Calculated properties

compound & space group & system & theory & result & expt. \\
\hline
BeZnTe2 & P3m1 & - & r2SCAN meta-GGA & computed minimum vertical band gap 2.341 eV & - \\
ordered Ga0.2Al0.8Sb & R3m & - & HSE06 hybrid DFT & computed minimum vertical band gap 1.350 eV & Ga0.2Al0.8Sb (alloy, F-43m): band gap = 1.49 eV (300 K, cast ingot, p-type 8.6e17 to 2.8e18 cm-3, optical) \\
HfTiS3Se & Cm & - & r2SCANh & computed minimum vertical band gap 0.971 eV & - \\
ordered Mg0.5Zn0.5O & R3m & - & HSE06 hybrid DFT & computed minimum vertical band gap 3.388 eV & Mg0.5Zn0.5O (alloy, P63mc): band gap = 4.5 eV (film) \\
chalcopyrite AlAgS2 & - & at 0.5 GPa & r2SCANh & computed minimum vertical band gap 3.211 eV & AlAgS2 (I-42d) at ambient pressure: band gap = 3.13 eV (single crystal, room-temperature gap) \\
Bi3O4Cl & P4/mmm & - & DFT (PBEsol) & computed minimum vertical band gap 1.429 eV & - \\
NaSbS2 & C2/m & +3% biaxial strain in the (001) plane & GLLB-SC & computed minimum vertical band gap 1.101 eV & NaSbS2 (alloy, Fm-3m): smallest direct gap = 2.0 eV (film, optical absorption) \\
SnTeSe4 & C2/m & - & HSE03 & computed minimum vertical band gap 0.849 eV; mh* (harmonic average over directions) 0.406 m_e & - \\
LiCoSe2 & R-3m & - & HSE06 hybrid DFT & computed minimum vertical band gap 1.982 eV & - \\
Ga2SiS & I-42d & - & HSE06 hybrid DFT & computed minimum vertical band gap 2.184 eV; G_Hill 40.21 GPa; polycrystalline Young's modulus (Hill) 100.7 GPa; elastic modulus C11 103.0 GPa; elastic modulus C12 53.39 GPa; elastic modulus C13 47.13 GPa & - \\
Sn2Mg2Se3Te & Cm & -3% biaxial strain in the (100) plane, other dimensions held & HSE06 hybrid DFT & computed minimum vertical band gap 1.026 eV & - \\
ZnNa4As2 & R-3m & - & HSE12 & computed minimum vertical band gap 1.577 eV & - \\
HfZrSi2C4 & P3m1 & +1.5% biaxial strain in the (0001) plane & ωB97X & computed minimum vertical band gap 6.098 eV; median photon energy of the optical transitions 10.33 eV & - \\
C18H12P4 & P-1 & - & HSE06+D3(BJ) & computed minimum vertical band gap 1.252 eV & - \\
Al5NP4 & Imm2 & - & HSE06 hybrid DFT & computed minimum vertical band gap 1.258 eV & - \\
Pt2CdZnMg2O8 & Imm2 & - & HSE06 hybrid DFT & computed minimum vertical band gap 2.708 eV & - \\
Li4HF3 & Pm-3m & +0.75% shear strain between [110] and [001] & TM & computed minimum vertical band gap 7.262 eV & - \\
K4ThO4 & C2/m & - & HSE06 hybrid DFT & computed minimum vertical band gap 2.681 eV & - \\
(010) BiBa2SbO6 surface & C2/m & 6.0 Å film & DFT (PBEsol) & computed minimum vertical band gap 2.348 eV & - \\
Hg3Mg3Se4Te2 & P3m1 & at 1 GPa & HSE06 hybrid DFT & computed minimum vertical band gap 0.399 eV & - \\
C4H5N3O2 & P1 & at 6 GPa & MN12-SX & computed minimum vertical band gap 3.013 eV; mh* (harmonic average over directions) 1.424 m_e & - \\
NaBaHgBi & F-43m & +1.5% biaxial strain in the (111) plane & GW (G0W0 from r2SCAN) & computed minimum vertical band gap 1.190 eV & - \\
Ga3Fe & P4_2/mnm & +0.75% uniaxial strain along [100] & DFT-LDA & computed minimum vertical band gap 0.659 eV & - \\
ThLiNS & R-3m & on the lattice of LiThNSe & HSEsol+SOC & computed minimum vertical band gap 2.821 eV & - \\
Al4NP2As & Pm & - & r2SCANh & computed minimum vertical band gap 0.590 eV & - \\
LiCl & F-43m & (110) surface, 11.5 Å film & DFT (PBEsol) & computed minimum vertical band gap 5.866 eV & bulk LiCl (rock salt, Fm-3m): band gap = 9.4 eV (mostly low-temperature values) \\
InGaO3 & P2/m & - & HSE06 hybrid DFT & computed minimum vertical band gap 2.306 eV & InGaO3 (β-Ga2O3 type, C2/m): band gap = 3.3 eV (approximate) \\
K4ZnSb2 & R-3m & +1% biaxial strain in the (10-10) plane & vdW-DF-cx & computed minimum vertical band gap 0.963 eV & - \\
LaSrPSe & R3m & +0.8% biaxial strain in the (0001) plane & revM06 & computed minimum vertical band gap 3.313 eV & - \\
Au2ZnSiS4 & Pmn21 & - & r2SCAN meta-GGA & computed minimum vertical band gap 1.924 eV & - \\
CaH4O2Br2 & C2/m & - & B3LYP & computed minimum vertical band gap 6.231 eV & - \\
CuYS2 & P3m1 & - & DD-r2SCANH & computed minimum vertical band gap 3.240 eV & - \\